Calculated properties

Formula; Symmetry; System; Functional; Volume [Å³ per atom]; experiment
RbTlGeSe2S; C2/m, No. 12; -; r²SCAN+rVV10; 30; -
CsKNa2Te2; P4mm, No. 99; -; r²SCAN+rVV10; 37; -
In3AlN3As; Pm; -2.4% biaxial strain in the (100) plane; r²SCAN; 16; -
SnSiGe2; Fmm2, No. 42; biaxial ε∥ = +3%, (010) plane; PET-OMat-S (machine-learned potential); 28; -
Y3Mg2Zr2; Cmmm, No. 65; -; r²SCAN; 28; -
ZrCdIn2; P4/mmm, No. 123; -; TM; 21; -
Y2O2(CO3) (yttrium oxycarbonate); Cmcm, No. 63; -; r²SCAN; 12; -
Ti2NiAu; P4mm, No. 99; biaxial ε∥ = +2.4%, (100) plane; r²SCAN; 15; -
Mn2Rh2O7; Fd-3m, No. 227; -; r²SCAN+U; 11; -
ScTeSe; Cm, No. 8; -; PET-OMat-S (machine-learned potential); 28; -
β-KrF2; P42/mnm; -; HSE06+D3; 21; -
Sb2Te3 (antimony(III) telluride); R-3m, No. 166; -; HSE06+D3; 30; volume 31.97 Å³/atom (302 K, diffraction)
Y3CmS6; P21/m, No. 11; -; r²SCAN; 24; -
chalcopyrite GaAlN2; -; -; PBEsol; 11; -
Ba2CuGa3Ge4; P-4m2, No. 115; -; r²SCAN; 22; -
RaSrNI; R-3m; -; r²SCAN+rVV10; 30; -
Sn3GeSi8; Cm, No. 8; -; PET-OMat-S (machine-learned potential); 26; -
ZrRh; Cmmm; -; r²SCAN; 18; ZrRh (Pm-3m): volume 17.89 Å³/atom (diffraction)
Ca2FeMoO6; P4/mmm, No. 123; -; PET-OMat-S (machine-learned potential); 12; Ca2FeMoO6 (P21/c): volume 11.52 Å³/atom (diffraction)
BaSi2O5 (barium disilicate); Pnma, No. 62; -; r²SCAN; 16; volume 15.05 Å³/atom (diffraction)
γ-indium monoselenide; -; under 1.5 GPa pressure; r²SCAN+D4; 28; -
Ni7Si3; C2/m, No. 12; -; r²SCAN; 11; -
Pd2InSi; Pmmn, No. 59; -; r²SCAN; 17; -
stannite copper cadmium tin sulfide; -; -; PBEsol; 21; -